Simulation summary

compound; symmetry; case; functional; remark; result; expt.
ordered Mg0.5Zn0.5O; P-6m2; -; GW (G0W0 from PBE); -; calculated smallest direct gap 3.787 eV; Mg0.5Zn0.5O (alloy, P63mc): band gap = 4.5 eV (film)
MnI2; Pnma; -; r2SCAN+U+rVV10; -; "largest atomic moment 4.61 μB; magnetisation 0.00 T; lead of parallel spins over the best other order -14 meV per magnetic atom"; MnI2 (CdI2 type, P-3m1): ordered moment = 4.6 μB (for Mn, helimagnetic phase)
PdRuGe; F-43m; -; PET-OMat-S (machine-learned potential); -; lowest optical phonon at the zone centre (negative if imaginary) 187.7 cm⁻¹; -
Ta4FeNiB4; P4/mnc; -; r2SCAN; -; lead of parallel spins over the best other order -54 meV per magnetic atom; -
SrLaNiFeO6; R3; -; r2SCAN+U; -; "density 6.37 g/cm³; energy above competing phases 6 meV/atom; states at Fermi level 0.12 per eV per atom"; -
BaTiF6; Fm-3m; -; HSE06; -; formation energy -3.83 eV per atom; -
InAl2N3; P3m1; -; r2SCAN+SOC; doubtful; hole mass (harmonic mean over directions) 0.618 m_e; -
LiBrO3; Pnma; -; r2SCAN; -; "density 3.82 g/cm³; energy above competing phases 82 meV/atom; cohesive energy 2.92 eV/atom"; LiBrO3 (phase not stated): density = 3.62 g/cm³ (298 K, pycnometry)
LiMnGa2O5; C2/m; double counting: following, kelvin: 600; PBEsol+DMFT at 600 K; -; "magnetic ions' share of the states at the poorer edge of the gap by DMFT, taken as 0 if there is no gap or a wide band sets it 60 %; mean lasting moment of the Mn atoms by DMFT 3.9 μB"; -
delafossite CuGaO2; -; +1.2% biaxial strain in the (0001) plane; PBEsol; -; volume 11.1 Å³ per atom; unstrained CuGaO2 (R-3m): volume = 11.32 Å³/atom (diffraction)
SrCa2I6; P312; -; r2SCAN+rVV10; -; formation energy -1.84 eV per atom; -
Ca5Mn3O8; F222; -; HSE06; -; calculated least direct gap 4.31 eV; -
GdRu2P2; I4/mmm; -; r2SCAN; -; "largest atomic moment 7.07 μB; magnetisation 0.00 T; size of the spin polarisation at Fermi level 0.0 %; lead of parallel spins over the best other order -19 meV per magnetic atom"; -
AgCuSn; F-43m; -; PBEsol; -; volume 18.7 Å³ per atom; -
CaCo2PtO6; Cmcm; -; r2SCAN; -; "density 6.27 g/cm³; energy above competing phases 15 meV/atom; cohesive energy 4.98 eV/atom"; -
YRuH3; Pm-3m; -; r2SCAN; -; "density 6.67 g/cm³; energy above competing phases 69 meV/atom; cohesive energy 3.99 eV/atom; states at Fermi level 0.32 per eV per atom"; -
YMnCo; Imma; +1% biaxial strain in the (001) plane; PBEsol; -; "density of states within about 0.2 eV of the Fermi level 1.019 states/eV per atom; spin polarisation near the Fermi level -6.46 %; largest spin moment on one atom 2.221 μB; energy relative to the unstrained cell 1.301 meV/atom; mean in-plane stress, positive in tension 1.416 GPa"; -
NaAlS2; I4/mcm; -; PBEsol; -; calculated least direct gap 3.45 eV; -
HfSiAs; P4/nmm; -; r2SCAN; -; magnetic moment 0.00 μB per atom; -
B6P; R-3m; -; diffusion Monte Carlo on cohesion (with LDA's fixed nodes, against r2SCAN+rVV10); -; correction by diffusion Monte Carlo to the cohesive energy -0.27 eV per atom; -
Zn2STe; R3m; +2.25% biaxial strain in the (0001) plane; PBEsol; -; "lattice constant a 4.135 Å; lattice constant c 19.58 Å; density 4.990 g/cm³; mean distance to the nearest neighbour 2.417 Å; shortest distance from S to its first shell of neighbours 2.311 Å; longest distance from S to its first shell of neighbours 2.463 Å"; -
TiAl3-type TaGa3; -; +2.4% biaxial strain in the (001) plane, other dimensions held; PBEsol+SOC; -; calculated band gap 0.00 eV; -
LiAlSeBr2; Cc; -; DD-RSH-CAM with spin-orbit coupling; -; calculated excess of the least direct gap over the band gap by DD-RSH-CAM 0.00 eV; -
CrB-type ScSi; -; -; PBE; doubtful; mean Fermi velocity 4.248 10⁵ m/s; -
LiTaPt2; Cm; -; r2SCAN; -; "density 15.80 g/cm³; cohesive energy 5.81 eV/atom; states at Fermi level 0.47 per eV per atom"; -
BaCuSi; P63/mmc; -; r2SCAN; -; "density 5.04 g/cm³; energy above competing phases 68 meV/atom; cohesive energy 3.84 eV/atom; states at Fermi level 0.67 per eV per atom"; -
BaTaAsO5; Pnma; (001) surface; r2SCAN; -; surface ionization energy 5.92 eV; -
TaNb2Sn; P42/mmc; -; r2SCAN; -; magnetic moment 0.00 μB per atom; -
AlAsO4; I41md; -; r2SCAN; -; electronic permittivity by r2SCAN 3.88; -
W3Te2Br2; P-1; -; r2SCAN+D4; -; magnetic moment 0.00 μB per atom; -
ScNiSi(010); Pnma; 4.0 Å film; PBE; -; density of states within about 0.2 eV of the Fermi level 0.561 states/eV per atom; -
YbPdCu4; F-43m; -; r2SCAN; -; "density 10.38 g/cm³; energy above competing phases -10 meV/atom; cohesive energy 3.91 eV/atom; states at Fermi level 0.46 per eV per atom"; -